{"formula": "MAX-phase V2GaC", "case": "(0001) plane strained biaxially by +3%, remaining dimensions unchanged", "xc": "HSE06 hybrid DFT", "lowest optical phonon at the zone centre (negative if imaginary) [cm⁻¹]": 93.69}
{"formula": "NiZnSn", "sg": "F-43m", "xc": "r2SCAN+rVV10", "shear modulus [GPa]": 41, "Young's modulus [GPa]": 110}
{"formula": "amorphous 38.3Al2O3·34MgO·24.1SiO2·3.5B2O3", "xc": "r2SCAN+rVV10", "remark": "a learned potential made the glass", "density [g/cm³]": 2.92}
{"formula": "tetragonal CaLa2SbN", "sg": "P4/mmm, no. 123", "xc": "r2SCAN+rVV10", "interband ε2 (0.5 eV)": 27, "interband ε2 (0.75 eV)": 21, "interband ε2 (1 eV)": 11, "interband ε2 (1.25 eV)": 9.1, "interband ε2 (1.5 eV)": 6.0, "interband ε2 (2 eV)": 2.2}
{"formula": "tetragonal AgCuZnSnTe4(114) surface", "sg": "I-4, no. 82", "xc": "r2SCAN+rVV10", "remark": "may be polar", "surface energy [J/m²]": 0.52}
{"formula": "orthorhombic Cs2Ga2O(BO3)2", "sg": "C222_1, no. 20", "xc": "HSE06 hybrid DFT", "calculated band gap [eV]": 5.34}
{"formula": "Ba2Cu3MgF14", "sg": "P-1", "xc": "r2SCAN meta-GGA", "mean Bader charge (Ba) [e]": 1.76, "mean Bader charge (Cu) [e]": 1.65, "mean Bader charge (Mg) [e]": 1.82, "mean Bader charge (F) [e]": -0.74}
{"formula": "β-TeO3", "case": "[0001] axis strained uniaxially by -1.5%", "xc": "PBEsol+D3(BJ)", "calculated smallest direct gap [eV]": 1.607}
{"formula": "Ba2As3", "sg": "P21/c", "xc": "r2SCAN+rVV10", "electrons per atom (filled shells, Ba 5p)": 6.0, "band centre from the valence band top (filled shells, Ba 5p) [eV]": -13.27, "electrons per atom (filled shells, As 4s)": 1.8, "band centre from the valence band top (filled shells, As 4s) [eV]": -10.01, "electrons per atom (filled shells, As 4p)": 4.1, "band centre from the valence band top (filled shells, As 4p) [eV]": -2.08}
{"formula": "C6H4AgNO2", "sg": "P21/c", "xc": "r2SCAN+rVV10", "energy above hull [meV/atom]": 268, "cohesive energy [eV/atom]": 5.17, "density [g/cm³]": 2.73}
{"formula": "monoclinic CdHgZn3S3Te2", "sg": "Cm, no. 8", "xc": "r2SCANh", "calculated smallest direct gap [eV]": 1.328}
{"formula": "Ca2B2O5", "sg": "P212121", "xc": "r2SCAN shifted to the HSE06 gap", "refractive index at 589 nm (along a)": 1.63, "refractive index at 589 nm (along b)": 1.67, "refractive index at 589 nm (along c)": 1.68}
{"formula": "K2LiZnF6", "sg": "Fm-3m", "xc": "r2SCAN meta-GGA", "plasma frequency [eV]": 1.04, "rms Fermi velocity [×10⁵ m/s]": 1.03, "resistivity times mean free path [×10⁻¹⁶ Ω m²]": 51.8, "spin polarisation of current [%]": -100}
{"formula": "tetragonal Ba2Ir3InSn4", "sg": "P-4m2, no. 115", "xc": "r2SCAN meta-GGA", "electrons per atom (filled shells, Ba 5p)": 6.0, "band centre from the Fermi level (filled shells, Ba 5p) [eV]": -13.30, "electrons per atom (filled shells, Ir 5d)": 8.3, "band centre from the Fermi level (filled shells, Ir 5d) [eV]": -2.09, "electrons per atom (filled shells, In 5s)": 1.1, "band centre from the Fermi level (filled shells, In 5s) [eV]": -6.22}
{"formula": "rhombohedral Cs4CeTh3S8", "sg": "R-3m, no. 166", "xc": "r2SCAN+rVV10", "net magnetic moment [μB per atom]": 0.10}
{"formula": "monoclinic C12H16CaK2N12O16", "sg": "C2/m, no. 12", "case": "Ca-on-K antisite defect", "xc": "r2SCAN+rVV10 with HSE06 band edges", "remark": "further charges may be stable", "transition level above valence band (+1/0) [eV]": 4.61, "transition level below conduction band (+1/0) [eV]": 1.59}
{"formula": "orthorhombic KCN", "sg": "Pmmn, no. 59", "xc": "revTPSS", "formation energy [eV per atom]": -0.32, "experiment": "KCN (I, Fm-3m): formation enthalpy = -113.47 kJ/mol (298.15 K, solution calorimetry)"}
{"formula": "monoclinic Ag2AmBr8", "sg": "C2/m, no. 12", "xc": "r2SCAN+rVV10", "formation energy [eV per atom]": -0.75}
{"formula": "monoclinic Li2Pb3Cl8", "sg": "C2/m, no. 12", "xc": "r2SCAN+rVV10 shifted to the HSE06 gap", "refractive index at long wavelengths": 1.92, "electronic permittivity": 3.68, "refractive index at 589 nm": 1.97, "birefringence at long wavelengths": 0.064, "birefringence at 589 nm": 0.070, "Abbe number": 24}
{"formula": "Pb2ZrTiO6", "sg": "I4mm", "xc": "r2SCAN meta-GGA", "strongest Raman line [cm-1]": 56, "strongest Raman line percent of area": 19, "strongest Raman line efficiency [×10⁻⁹ per cm per sr]": 570, "total Raman efficiency [×10⁻⁹ per cm per sr]": 3100, "mean electronic permittivity": 6.02, "experiment": "PbZr0.5Ti0.5O3 (perovskite, P4mm): electronic permittivity = 5.64 (film, spectroscopic ellipsometry)"}
{"formula": "orthorhombic Ti3GeO8", "sg": "C222, no. 21", "case": "N at the O position, at (x, y, z) = (0, 0.2, 0), Wyckoff 4g", "xc": "r2SCAN with HSE06 band edges", "remark": "further charges may be stable", "transition level above valence band (+3/+2) [eV]": 1.06, "transition level below conduction band (+3/+2) [eV]": 2.91, "transition level above valence band (+2/-1) [eV]": 1.75, "transition level below conduction band (+2/-1) [eV]": 2.21}
{"formula": "tetragonal ordered Hf0.5Ti0.5O2", "sg": "I4_1md, no. 109", "case": "electron transport", "xc": "r2SCAN + SOC", "Seebeck coefficient at 900 K (doping 1e+18 per cm³) [μV/K]": -877, "Seebeck coefficient at 900 K (doping 1e+19 per cm³) [μV/K]": -679, "Seebeck coefficient at 900 K (doping 1e+20 per cm³) [μV/K]": -480, "Seebeck coefficient at 900 K (doping 1e+21 per cm³) [μV/K]": -282}
{"formula": "orthorhombic AgCu2Al", "sg": "Ama2, no. 40", "case": "cell parameters taken from AgCu2Sn", "xc": "DFT (PBEsol)", "density of states within about 0.2 eV of the Fermi level [states/eV per atom]": 0.357}
{"formula": "orthorhombic GaAlB2P4", "sg": "Amm2, no. 38", "case": "-3% (001) biaxial strain", "xc": "PET-MAD-S 1.6 (machine-learned potential)", "lowest optical phonon at the zone centre (negative if imaginary) [cm⁻¹]": 116.3}